First-principles data

1. Ba5V3O12F apatite, (0001) surface, half a plane of Ba termination above 3 O, from the bulk band edges: HSE06 surface electron affinity (EA) 0.74 eV
2. TaVN2 (P321, No. 150): r2SCAN ρ(300 K) 24.7 uOhm cm
3. Ba2SrCaAg (P4/mmm): PET-OMat-S (machine-learned potential) mean atomic volume 51.7 Å³ per atom
4. ordered Mg0.25Hg0.75O (C2/m, No. 12): r2SCAN+rVV10 calculated density 9.54 g/cm³, formation energy with respect to competing phases 97 meV per atom, cohesive energy Ec 2.93 eV per atom
5. ordered Mg1.75Cd0.25Si (P-43m, No. 215): PET-OMAD-S (machine-learned potential) transverse elastic wave velocity in the polycrystal 3.829 km s⁻¹, θD^el 456.6 K
6. Nb2Cr3Si (P63/mmc, No. 194): r2SCAN niobium electric field gradient (Vzz) -3.07 ×10²¹ V/m², electric field gradient asymmetry η at the niobium nucleus 0.00, absolute value of the nuclear quadrupole coupling constant of niobium 23.8 MHz, highest nuclear quadrupole resonance frequency of niobium 3.96 MHz, chromium electric field gradient (Vzz) 4.82 ×10²¹ V/m², electric field gradient asymmetry η at the chromium nucleus 0.84
7. CaZnAsF (P4/nmm, No. 129): PET-MAD-S 1.6 (machine-learned potential) (remark: without LO-TO splitting) maximum zone-center phonon frequency (no LO-TO splitting) 313 cm⁻¹
8. face-centered cubic iridium: r2SCAN+D3(BJ) mean atomic volume 14.1 Å³ per atom; vs measured: volume 14.15 Å³/atom (diffraction)
9. BaSr5As3 (Cmmm, No. 65): r2SCAN E_f -1.03 eV per atom
10. PdPtF6 (P21/c, No. 14): r2SCAN Bader volume averaged over Pd sites 14.7 Å3, Bader volume averaged over Pt sites 12.3 Å3, Bader volume averaged over F sites 13.4 Å3
11. Au4Sn2BiSb (I4/mmm, No. 139): r2SCAN orbital-resolved DOS at EF for Au 5d (eV⁻¹ per Au atom) 0.11, orbital-resolved DOS at EF for Sn 5s (eV⁻¹ per Sn atom) 0.066, orbital-resolved DOS at EF for Sn 5p (eV⁻¹ per Sn atom) 0.66, orbital-resolved DOS at EF for Bi 6s (eV⁻¹ per Bi atom) 0.032, orbital-resolved DOS at EF for Bi 6p (eV⁻¹ per Bi atom) 0.62, orbital-resolved DOS at EF for Sb 5s (eV⁻¹ per Sb atom) 0.046
12. AuInO2 (P63/mmc, No. 194), neutral O-site vacancy (V_O), O-rich growth conditions: r2SCAN defect formation enthalpy ΔHf 2.70 eV